{"formula": "zirconium cobalt germanide (Zr2CoGe2)", "sg": "C2/m", "xc": "r²SCAN", "second-order elastic constant C11 [GPa]": 266, "second-order elastic constant C12 [GPa]": 111, "second-order elastic constant C13 [GPa]": 65.8, "second-order elastic constant C22 [GPa]": 239, "second-order elastic constant C23 [GPa]": 91.8, "second-order elastic constant C33 [GPa]": 282}
{"formula": "1T-TiSe2", "xc": "r2SCAN+rVV10", "second-order elastic constant C11 [GPa]": 120, "second-order elastic constant C12 [GPa]": 27.0, "second-order elastic constant C13 [GPa]": 12.8, "second-order elastic constant C33 [GPa]": 39.2, "second-order elastic constant C44 [GPa]": 13.7, "second-order elastic constant C14 [GPa]": -4.2, "experiment": "C11 120 GPa (trigonal, single crystal, inelastic neutron scattering), C12 42 GPa (trigonal, single crystal, inelastic neutron scattering), C33 39 GPa (trigonal, single crystal, inelastic neutron scattering), C44 14.3 GPa"}
{"formula": "TaFeCoPt", "sg": "Pmmm", "xc": "r²SCAN", "second-order elastic constant C11 [GPa]": 325, "second-order elastic constant C12 [GPa]": 169, "second-order elastic constant C13 [GPa]": 190, "second-order elastic constant C22 [GPa]": 425, "second-order elastic constant C23 [GPa]": 174, "second-order elastic constant C33 [GPa]": 357}
{"formula": "Hf-Pd compound HfPd", "sg": "Cmcm", "xc": "r²SCAN", "second-order elastic constant C11 [GPa]": 184, "second-order elastic constant C12 [GPa]": 110, "second-order elastic constant C13 [GPa]": 144, "second-order elastic constant C22 [GPa]": 254, "second-order elastic constant C23 [GPa]": 142, "second-order elastic constant C33 [GPa]": 236}
{"formula": "Ti-Al compound TiAl", "sg": "Cmcm", "xc": "r²SCAN", "second-order elastic constant C44 [GPa]": 37.4, "second-order elastic constant C55 [GPa]": 134, "second-order elastic constant C66 [GPa]": 42.1}
{"formula": "Ca2Si5N8", "sg": "P21", "xc": "r²SCAN", "second-order elastic constant C44 [GPa]": 99.4, "second-order elastic constant C55 [GPa]": 64.9, "second-order elastic constant C66 [GPa]": 115, "second-order elastic constant C15 [GPa]": -36.4, "second-order elastic constant C25 [GPa]": 2.5, "second-order elastic constant C35 [GPa]": -6.8}
{"formula": "barium nickel fluoride (BaNiF4)", "sg": "Cmc21", "xc": "r2SCAN+U and HSE06", "second-order elastic constant C44 [GPa]": 21.4, "second-order elastic constant C55 [GPa]": 45.1, "second-order elastic constant C66 [GPa]": 29.9}
{"formula": "Mg4FeO5", "sg": "P-1", "xc": "r2SCAN+U", "second-order elastic constant C45 [GPa]": -9.6, "second-order elastic constant C46 [GPa]": 14.9, "second-order elastic constant C56 [GPa]": 17.1}
{"formula": "SbF3", "sg": "P4/nmm", "xc": "r2SCAN+rVV10", "remark": "elastically unstable", "second-order elastic constant C11 [GPa]": 71.4, "second-order elastic constant C12 [GPa]": 55.6, "second-order elastic constant C13 [GPa]": 4.0, "second-order elastic constant C33 [GPa]": 22.8, "second-order elastic constant C44 [GPa]": -1.2, "second-order elastic constant C66 [GPa]": 77.1}
{"formula": "Fe2(C2O4)(HPO4)2·2H2O", "sg": "P-1", "xc": "r2SCAN+U+rVV10", "second-order elastic constant C45 [GPa]": 3.2, "second-order elastic constant C46 [GPa]": -8.1, "second-order elastic constant C56 [GPa]": 4.9}
{"formula": "Se", "sg": "C2221", "xc": "r2SCAN+rVV10 and r2SCAN", "second-order elastic constant C44 [GPa]": 13.7, "second-order elastic constant C55 [GPa]": 3.1, "second-order elastic constant C66 [GPa]": 4.0}
{"formula": "manganese hafnium tantalum oxide (Mn2HfTaO8)", "sg": "Cmmm", "xc": "r2SCAN+U", "second-order elastic constant C44 [GPa]": 115, "second-order elastic constant C55 [GPa]": 68.7, "second-order elastic constant C66 [GPa]": 43.7}
{"formula": "ZnMnGe2O6", "sg": "C2/c", "xc": "r2SCAN+U", "second-order elastic constant C46 [GPa]": 9.6}
{"formula": "lanthanum copper oxide (LaCuO3)", "sg": "Ama2", "xc": "r²SCAN", "second-order elastic constant C44 [GPa]": 59.6, "second-order elastic constant C55 [GPa]": 37.0, "second-order elastic constant C66 [GPa]": 58.1}
{"formula": "In-Sn-Bi compound In5SnBi", "sg": "P4/mmm", "xc": "r²SCAN", "second-order elastic constant C11 [GPa]": 50.6, "second-order elastic constant C12 [GPa]": 34.8, "second-order elastic constant C13 [GPa]": 37.7, "second-order elastic constant C33 [GPa]": 58.6, "second-order elastic constant C44 [GPa]": 2.5, "second-order elastic constant C66 [GPa]": 15.7}
{"formula": "zinc antimonide (Zn3Sb2)", "sg": "P-421m", "xc": "r²SCAN", "second-order elastic constant C11 [GPa]": 83.6, "second-order elastic constant C12 [GPa]": 24.6, "second-order elastic constant C13 [GPa]": 41.4, "second-order elastic constant C33 [GPa]": 91.4, "second-order elastic constant C44 [GPa]": 33.3, "second-order elastic constant C66 [GPa]": 16.4}